DFT results

At the r²SCAN, Reuss's bound at 300 K level, Nb4SnB2S (space group P-6m2) shows a r2SCAN-calculated K_Reuss at 300 K of 165 GPa. At the r²SCAN, Reuss's bound at 300 K level, Y2S3 (space group R-3c, rhombohedral) shows a r2SCAN-calculated K_Reuss at 300 K of 74 GPa. At the r²SCAN, Reuss's bound at 300 K level, half-Heusler TaFeSb shows a r2SCAN-calculated K_Reuss at 300 K of 185 GPa. According to r²SCAN, Reuss's bound at 300 K, Li2SiF6 (space group P321) has a r2SCAN-calculated K_Reuss at 300 K of 42.6 GPa. At the r²SCAN, Reuss's bound at 300 K level, HfO2 (space group Pca21, orthorhombic) shows a r2SCAN-calculated K_Reuss at 300 K of 212 GPa. When HfO2 (PbCl2 type, Pnma) is measured, the bulk modulus is 340 GPa. According to r²SCAN, Reuss's bound at 300 K, Tl2Ba2O3 (space group I213, cubic) has a r2SCAN-calculated K_Reuss at 300 K of 46.2 GPa. According to r²SCAN, Reuss's bound at 300 K, filled skutterudite LaOs4P12 (space group Im-3) has a r2SCAN-calculated K_Reuss at 300 K of 179 GPa. In the lab, LaOs4P12 (Im-3) shows a bulk modulus of 190 GPa (powder, high-pressure synchrotron XRD).